DFT results

| formula | symmetry | case | theory | remark | result | lab value |
|---|---|---|---|---|---|---|
| cubic HfOS | P2₁3 | temperature: 300 | Boltzmann equation in r²SCAN | - | κl,avg (300 K, phonon BTE, r2SCAN) 9.09 W/(m K); lowest directional κL at 300 K (r2SCAN) 9.10 W/(m K); κL,max/κL,min at 300 K (r2SCAN, BTE) 1.00; ⟨Γ/ω⟩ (phonon BTE, r2SCAN, 300 K) 0.76 %; coherence fraction κC/(κP + κC) at 300 K from r2SCAN BTE calculations 1.29 % | - |
| ThP2O7 | Cmcm | - | r2SCAN meta-GGA | - | bulk modulus 31 GPa | - |
| zinc-blende Si₀.₅Ge₀.₅ | - | Fᵢ–Vac_{Ge} center, an ordered alloy | r2SCAN meta-GGA | v_Ge–F_i(0) can rearrange into a lower defect; v_Ge–F_i can rearrange into a lower defect | metastable trap level Et − Ev (0/-1) -0.04 eV | - |
| tetragonal Ni₉Ti₂Ge | P4/mmm | - | r2SCAN meta-GGA | - | magnitude of the Ge quadrupole coupling constant 3.02 MHz; highest zero-field quadrupole resonance frequency of the Ge nuclei 0.504 MHz | - |
| orthorhombic Hf₄NdN₆ | Cmcm | - | r2SCAN meta-GGA | - | crystal density 11.17 g cm⁻³; formation energy with respect to competing phases -73 meV atom⁻¹; N(EF) 0.09 per eV per atom | - |
| tetragonal NiCo₂P | I4̄ | - | r2SCAN meta-GGA | - | Fermi-level DOS projected onto Co 3d orbitals (per eV per Co atom) 0.59; Fermi-level DOS projected onto Ni 3d orbitals (per eV per Ni atom) 0.35; Fermi-level DOS projected onto P 3p orbitals (per eV per P atom) 0.13 | - |
| rhombohedral YLaO₃ | R3 | - | r2SCAN meta-GGA | doubtful: a label or description may not fit the structure that was computed | calculated E_gap 4.54 eV | - |
| orthorhombic MgCa₃Te₄ | Cmmm | - | r²SCAN+rVV10 | - | C44 22.6 GPa; C55 37.3 GPa; C66 22.7 GPa | - |
| 3R-NiAgO₂ | R3̄m | - | r²SCAN+U | - | modulus of rigidity (G) 35.6 GPa; Young modulus 99.2 GPa; Poisson ratio 0.39; crystal density 7.18 g cm⁻³; bulk modulus 147 GPa; universal elastic anisotropy (AU) 6.4 | - |
| rhombohedral Ga₇N₂P₅ | R3m | - | DFT (PBEsol) | - | wavenumber of the lowest-lying optical phonon at the Brillouin zone centre (negative if imaginary) 45.27 cm^-1 | - |
| AlAs/Al₀.₈₁₂₅Ga₀.₁₈₇₅As₀.₆₂₅Sb₀.₃₇₅ heterojunction (substrate: GaAs(001)) | - | - | HSE06+SOC | - | ΔEc (Al₀.₈₁₂₅Ga₀.₁₈₇₅As₀.₆₂₅Sb₀.₃₇₅ relative to AlAs) 0.0763 eV; ΔEv (AlAs relative to Al₀.₈₁₂₅Ga₀.₁₈₇₅As₀.₆₂₅Sb₀.₃₇₅) -0.813 eV; calculated band gap of AlAs 1.97 eV; calculated band gap of Al₀.₈₁₂₅Ga₀.₁₈₇₅As₀.₆₂₅Sb₀.₃₇₅ 1.23 eV | - |
| tetragonal BiCa₂ | I4/mmm | negative charge carriers (e⁻) | HSE06+SOC | - | maximum PF/τ at 300 K 6.7 ×10¹⁰ W/(m K² s); maximum PF/τ at 600 K 14 ×10¹⁰ W/(m K² s); maximum PF/τ at 900 K 25 ×10¹⁰ W/(m K² s) | - |
| tetragonal In₂PtSc₃ | P4/mmm | - | r2SCAN meta-GGA | without LO-TO splitting | highest phonon wavenumber at q = 0 (without LO–TO splitting) 242 cm^-1 | - |
| hexagonal In₂Zn₂S₅ | P6₃mc | - | HSE06+SOC | - | intrinsic conductivity per unit relaxation time (σ/τ) at T = 600 K 0.0012 ×10¹⁸ per Ω m s; intrinsic conductivity per unit relaxation time (σ/τ) at T = 900 K 0.030 ×10¹⁸ per Ω m s | - |
| InAlSb (In content 11.1%) | F4̄3m | substitutionally disordered alloy | r²SCAN+rVV10 | - | mixing energy per atom (ΔE_mix) 2.4 meV atom⁻¹; solid-solution interaction parameter W 0.048 eV per shared site; crystal density 4.43 g cm⁻³; deviation from Vegard's law, (V − V_Vegard)/V_Vegard -0.2 % | - |
| hexagonal Ni₄HoB | P6/mmm | - | r2SCAN meta-GGA | - | enthalpy of formation -0.50 eV per atom | - |
| triclinic ordered Hg₀.₅Zn₀.₅Se₀.₁₂₅S₀.₁₂₅Te₀.₇₅ | P1 | +2.4% biaxial strain in the (001) plane | r2SCAN meta-GGA | doubtful: the gap is so narrow that the bands may be crossed or inverted | calculated smallest valence-to-conduction band gap at the same k-point 0.074 eV | - |
| trigonal SnKAs | P3m1 | - | r2SCAN meta-GGA | - | mean atomic volume 31.9 A^3/atom | SnKAs (P63mc): volume 31.13 Å³/atom (diffraction) |
| tetragonal TaUNa₂O₆ | P4mm | - | r²SCAN+U | - | per-atom electron population of the occupied O(2p) states 4.8; occupied O 2p band center relative to the valence band maximum -3.07 eV | - |
| monoclinic Mg₃Tl₂Cl₈ | C2/m | - | r²SCAN+rVV10 | - | enthalpy of formation -1.90 eV per atom | - |
| monoclinic BaBiO₃(010)/rhombohedral SrCN₂(112̄0) heterojunction | - | - | r²SCAN+rVV10 with HSE06 band edges | - | ΔEv (BaBiO₃ relative to SrCN₂) -0.42 eV; ΔEc (BaBiO₃ relative to SrCN₂) -4.24 eV | - |
| tetragonal GaCuPd₂ | P4/mmm | +1.6% biaxial strain in the (001) plane | MGGAC | - | calculated E_gap 0.00 eV | - |
| irarsite (IrAsS) | P2₁3 | - | r²SCAN, without spin-orbit coupling, averaged at 300 K, over all directions | - | direction-averaged hole mass 0.628 m_e | - |
| orthorhombic Mn₄YLaSi₄ | Cmmm | - | PET-OMat-S (machine-learned potential) | - | bulk modulus 118 GPa | - |